{"compound": "Zr₂TaPt", "space_group": "P4/mmm", "method": "DFT-r2SCAN", "abs(CQ) for Ta [MHz]": 1898, "frequency of the uppermost Ta NQR line [MHz]": 407}
{"compound": "Pb2O3", "space_group": "R-3", "system": "holes", "method": "r2SCAN + spin-orbit coupling", "maximum S²σ/τ at 300 K [×10¹⁰ W/(m K² s)]": 21, "maximum S²σ/τ at 600 K [×10¹⁰ W/(m K² s)]": 36, "maximum S²σ/τ at 900 K [×10¹⁰ W/(m K² s)]": 42}
{"compound": "wurtzite-derived zinc silicon nitride", "system": "at T = 600 K", "method": "DFT-r2SCAN", "lattice thermal conductivity along the a axis [W/(m·K)]": 20, "phonon thermal conductivity along b [W/(m·K)]": 21, "κph ∥ c [W/(m·K)]": 23}
{"compound": "rubidium lanthanum tungstate", "space_group": "C2/m", "system": "europium dopant on a lanthanum site, at the defect's most favorable μ limit", "method": "r2SCAN with HSE06 band edges", "formation energy for EF in the middle of the band gap [eV]": 0.12}
{"compound": "Sc₃VPt₁₂", "space_group": "P4/mmm", "method": "DFT-r2SCAN", "Sc 3d contribution to N(EF) in states per eV per Sc atom": 0.14, "V 3d contribution to N(EF) in states per eV per V atom": 1.06, "Pt 5d contribution to N(EF) in states per eV per Pt atom": 0.69}
{"compound": "CuRhO₂(011̄2) (R3̄m) on a tetracalcium trialuminate (100) (I4̄3m) substrate", "method": "r2SCAN+rVV10 with HSE06 band edges", "hole barrier from CuRhO₂ into Ca₄Al₆O₁₃ [eV]": 2.15, "electron barrier from Ca₄Al₆O₁₃ into CuRhO₂ [eV]": -1.16}
{"compound": "K₂C₆O₄Br₂·2H₂O", "space_group": "P2₁/c", "method": "r2SCAN+rVV10", "energy above hull (E_hull) [meV atom⁻¹]": 252, "E_coh per atom [eV atom⁻¹]": 4.75, "crystal density [g/cm^3]": 2.64}
{"compound": "SrPb2SnTe3S", "space_group": "Pm", "system": "-2% uniaxial strain along [100]", "method": "DFT-HSE06", "d_max from S to its first coordination shell [Å]": 3.040, "average transverse strain [%]": 0.650}
{"compound": "Ru₂TiIn", "space_group": "P4/mmm", "method": "DFT-r2SCAN", "average imaginary part of the interband relative permittivity (800–2500 nm)": 16}
{"compound": "Ba₂P₃", "space_group": "P2₁/c", "method": "r2SCAN+rVV10", "rigidity modulus [GPa]": 21.5, "Young's modulus E [GPa]": 54.6, "Poisson ratio (ν)": 0.27, "crystal density [g/cm^3]": 4.34, "bulk modulus of elasticity [GPa]": 38.7, "universal anisotropy index A^U": 0.26}
{"compound": "hexagonal La2O3", "space_group": "P-3m1", "method": "DFT-PBEsol", "V/N [Å^3/atom]": 15.9, "experiment": "La2O3 (Ia-3): volume 18.62 Å³/atom (diffraction)"}
{"compound": "Fe₃Al₂Si", "space_group": "P6₃/mmc", "method": "DFT-r2SCAN", "zz component of the Si electric-field-gradient tensor in its principal axis system [×10²¹ V/m²]": -6.26, "(Vxx − Vyy)/Vzz at the Si site": 0.00}
{"compound": "lead aluminate", "space_group": "Ama2", "method": "SevenNet-l3i5 (machine-learned potential)", "V/N [Å^3/atom]": 14.7, "experiment": "volume 14.14 Å³/atom (diffraction)"}
{"compound": "CaCo2P2", "space_group": "P4/nmm", "method": "PBEsol+DMFT at 600 K with a fixed double counting, paramagnetic", "gap in the paramagnetic DMFT spectral function [eV]": 0.0, "DMFT quasiparticle mass enhancement m*/mb": 1.41, "DMFT electronic specific heat coefficient per formula unit [mJ/(mol K²)]": 14.5, "largest DMFT instantaneous on-site magnetic moment (z component) [Bohr magnetons]": 1.42, "largest dynamically screened local magnetic moment along a single axis in the paramagnetic phase (DMFT) [Bohr magnetons]": 0.31}
{"compound": "dicopper telluride", "space_group": "P4/nmm", "method": "r2SCAN+D3(BJ)", "computed bandgap energy [eV]": 0.00, "experiment": "Cu2Te (phase not stated): optical gap 1.08 eV"}
{"compound": "lanthanum zirconium oxide", "space_group": "Fd3̄m", "system": "nitrogen dopant on an oxygen site, Wyckoff site 48f, x = 0.42, y = 0.12, z = 0.12, optimal growth conditions for forming this defect", "method": "r2SCAN with HSE06 band edges", "formation energy at the VBM for charge state +3 [eV]": -3.61, "formation energy at the VBM for charge state +2 [eV]": -1.86, "formation energy at the VBM for charge state 0 [eV]": 2.11, "formation energy at the VBM for charge state -1 [eV]": 4.11}
{"compound": "AgSi₂As₃", "space_group": "Cc", "method": "DFT-PBEsol", "V/N [Å^3/atom]": 22.0}
{"compound": "C₁₂H₁₀BrNO", "space_group": "P1̄", "method": "r2SCAN+rVV10", "conduction-band effective mass at 24° to the b direction [m0]": 2.3, "effective mass mn* for electrons 26° away from [111] [m0]": 8.1, "effective mass mn* for electrons 14° away from [11̄1̄] [m0]": 19}
{"compound": "CaLa₂Ga₆", "space_group": "P6/mmm", "method": "DFT-r2SCAN", "zz component of the Ca electric-field-gradient tensor in its principal axis system [×10²¹ V/m²]": 0.64, "(Vxx − Vyy)/Vzz at the Ca site": 0.00, "abs(CQ) for Ca [MHz]": 0.628, "frequency of the uppermost Ca NQR line [MHz]": 0.135, "zz component of the La electric-field-gradient tensor in its principal axis system [×10²¹ V/m²]": 2.66, "(Vxx − Vyy)/Vzz at the La site": 0.00}
{"compound": "Zn₂InN", "space_group": "P6₃/mmc", "method": "rMS-RPBEl", "formation energy from the elements [eV atom⁻¹]": 0.36}
{"compound": "hcp elemental cadmium", "system": "under 6 GPa pressure", "method": "optB86b-vdW", "computed bandgap energy [eV]": 0.00, "experiment": "Cd (P63/mmc) at ambient pressure: band gap 0 eV (a metal, no gap)"}
{"compound": "chromite (FeCr₂O₄)", "method": "DFT-PBEsol", "incompressibility [GPa]": 196, "experiment": "bulk modulus 203.7 GPa (298 K, adiabatic)"}
{"compound": "half-Heusler ZrRuTe", "system": "at T = 300 K", "method": "DFT-r2SCAN", "frequency ω at which the normalized cumulative κL reaches 50% [1/cm]": 90, "frequency ω at which the normalized cumulative κL reaches 90% [1/cm]": 161}
{"compound": "Ti₅Au", "space_group": "Cmmm", "method": "DFT-r2SCAN", "worst-axis ρ0λ [×10⁻¹⁶ Ω m²]": 33.0}